Calculated properties

InZrSc5Sn in Amm2 | LDA | calculated band gap 0.00 eV
rhombohedral InAlSe3 in R3m | PBEsol+D3(BJ) | calculated band gap 0.86 eV
MgO in Fm-3m | HSE06 | calculated band gap 6.51 eV [observed: band gap = 7.8 eV (magnesia)]
HfI3 in P63/mcm | HSE06 | calculated band gap 0.00 eV
orthorhombic TlPbI3 in Cmcm, geometry optimized at the r²SCAN+rVV10 level | evGW0 | calculated band gap 3.49 eV [observed: band gap = 2.25 eV (single crystal)]
monoclinic SrSbO2F in P2_1/m | HSE06 | calculated band gap 3.97 eV
monoclinic VMoO5F in Pm | r2SCAN+rVV10 | calculated band gap 1.11 eV
orthorhombic Sr2PdO3 in Immm | HSE06@PBE | calculated band gap 1.94 eV
tetragonal Zr4Zn2O in P4/mmm | r2SCAN | calculated band gap 0.00 eV
monoclinic K2PbBi2O6 in C2/m | HSE06 | calculated band gap 2.55 eV
triclinic ZnBe3P2N6 in P1 | r2SCAN | calculated band gap 3.86 eV
monoclinic K2InSi4O10(OH) in P2_1/m | HSE06 | calculated band gap 6.00 eV
monoclinic TlAgRe2O8 in C2/m | HSE06 | calculated band gap 4.25 eV
orthorhombic CrMo2Ir6Zn3 in Cmmm | HSE06 | calculated band gap 0.00 eV
rhombohedral CsRbHCl in R3m | PBEsol | calculated band gap 3.13 eV
monoclinic ordered CdS0.25Se0.75 in Pm | evGW0@r2SCAN | calculated band gap 1.51 eV
beta-KrF2 in P42/mnm | rVV10 | calculated band gap 2.35 eV
hexagonal PrIr3B2 in P6/mmm | r2SCAN (remark: 4f levels left out) | calculated band gap 0.00 eV
Pd in Im-3m | HSE06 | calculated band gap 0.00 eV [observed: Pd (Fm-3m): band gap = 0 eV (a metal, no gap)]
NaBiB2O5 in C2 | r2SCAN | calculated band gap 4.56 eV
triclinic Na2La4Ta2S11O in P1 | HSE06 | calculated band gap 2.25 eV
CsC in Immm | WC | calculated band gap 3.13 eV
hexagonal Ca3C3Te in P-6m2 | HSE06 | calculated band gap 1.43 eV
AgIn3Se5 in P1 | HSE06 | calculated band gap 1.37 eV